Computed values

| Formula | Space group | Functional | Result | experimental value |
|---|---|---|---|---|
| orthorhombic Ge1 Mg1 N4 Sr3 | Pnna, no. 52 | DFT (r2SCAN) | mean linear thermal expansion (100 K) 5.5 ppm/K; mean linear thermal expansion (200 K) 8.8 ppm/K; mean linear thermal expansion (300 K) 10.4 ppm/K; mean linear thermal expansion (400 K) 11.1 ppm/K; mean linear thermal expansion (500 K) 11.5 ppm/K; mean linear thermal expansion (700 K) 11.9 ppm/K | - |
| CuAu-I-type MnPd | - | DFT (r2SCAN) | mean linear thermal expansion (100 K) 8.5 ppm/K; mean linear thermal expansion (200 K) 11.8 ppm/K; mean linear thermal expansion (300 K) 12.6 ppm/K; mean linear thermal expansion (400 K) 13.0 ppm/K; mean linear thermal expansion (500 K) 13.1 ppm/K; mean linear thermal expansion (700 K) 13.3 ppm/K | - |
| cubic Hf3 N1 Zn3 | Fd3̄m, no. 227 | DFT (r2SCAN) | mean linear thermal expansion (1000 K) 11.4 ppm/K; mean linear thermal expansion (1300 K) 11.6 ppm/K | - |
| orthorhombic Sc₂Se₃ (scandium(III) selenide) | Fddd, no. 70 | DFT (r2SCAN) | mean linear thermal expansion (100 K) 8.0 ppm/K; mean linear thermal expansion (200 K) 11.2 ppm/K; mean linear thermal expansion (300 K) 12.1 ppm/K; mean linear thermal expansion (400 K) 12.4 ppm/K; mean linear thermal expansion (500 K) 12.5 ppm/K; mean linear thermal expansion (700 K) 12.7 ppm/K | - |
| wurtzite-derived beryllium silicon nitride | - | DFT (r2SCAN) | mean linear thermal expansion (200 K) 1.8 ppm/K; mean linear thermal expansion (300 K) 3.5 ppm/K; mean linear thermal expansion (400 K) 4.8 ppm/K; mean linear thermal expansion (500 K) 5.5 ppm/K; mean linear thermal expansion (700 K) 6.4 ppm/K; mean linear thermal expansion (1000 K) 6.9 ppm/K | - |
| antiperovskite Ti3InC | Pm-3m | DFT (r2SCAN) | mean linear thermal expansion (100 K) 3.5 ppm/K; mean linear thermal expansion (200 K) 6.0 ppm/K; mean linear thermal expansion (300 K) 7.1 ppm/K; mean linear thermal expansion (400 K) 7.7 ppm/K; mean linear thermal expansion (500 K) 8.0 ppm/K; mean linear thermal expansion (700 K) 8.4 ppm/K | - |
| 2H-tungsten diselenide | P6₃/mmc, no. 194 | r²SCAN+rVV10 | mean linear thermal expansion (100 K) 5.4 ppm/K; mean linear thermal expansion (200 K) 7.1 ppm/K; mean linear thermal expansion (300 K) 7.6 ppm/K; mean linear thermal expansion (400 K) 7.8 ppm/K; mean linear thermal expansion (500 K) 7.8 ppm/K; mean linear thermal expansion (700 K) 7.9 ppm/K | WSe2 (hexagonal layered, P63/mmc): linear thermal expansion coefficient = 3.5 10⁻⁶/K (monolayer, film, in the basal plane, 291 to 837 K, 4D-STEM nanobeam electron diffraction) |
| chalcopyrite silver gallium sulfide | I4̄2d, no. 122 | DFT (r2SCAN) | mean linear thermal expansion (1000 K) 8.3 ppm/K; mean linear thermal expansion (1300 K) 8.3 ppm/K | - |
| tetragonal Gd2 Mo2 O7 | I4₁/a, no. 88 | r²SCAN+U | mean linear thermal expansion (100 K) 5.4 ppm/K; mean linear thermal expansion (200 K) 7.9 ppm/K; mean linear thermal expansion (300 K) 9.2 ppm/K; mean linear thermal expansion (400 K) 9.8 ppm/K; mean linear thermal expansion (500 K) 10.2 ppm/K; mean linear thermal expansion (700 K) 10.5 ppm/K | - |
| tau-boride Co₂₀Al₃B₆ | - | DFT (r2SCAN) | mean linear thermal expansion (1000 K) 14.9 ppm/K; mean linear thermal expansion (1300 K) 15.3 ppm/K | - |
| α-scandium | - | DFT (r2SCAN) | mean linear thermal expansion (100 K) 6.3 ppm/K; mean linear thermal expansion (200 K) 9.1 ppm/K; mean linear thermal expansion (300 K) 9.9 ppm/K; mean linear thermal expansion (400 K) 10.2 ppm/K; mean linear thermal expansion (500 K) 10.4 ppm/K; mean linear thermal expansion (700 K) 10.7 ppm/K | linear thermal expansion coefficient = 10.2 10⁻⁶/K (polycrystal, 295 K, CRC Handbook value) |
| Mn₃PdN antiperovskite | - | DFT (r2SCAN) | mean linear thermal expansion (1000 K) 13.5 ppm/K; mean linear thermal expansion (1300 K) 13.5 ppm/K | - |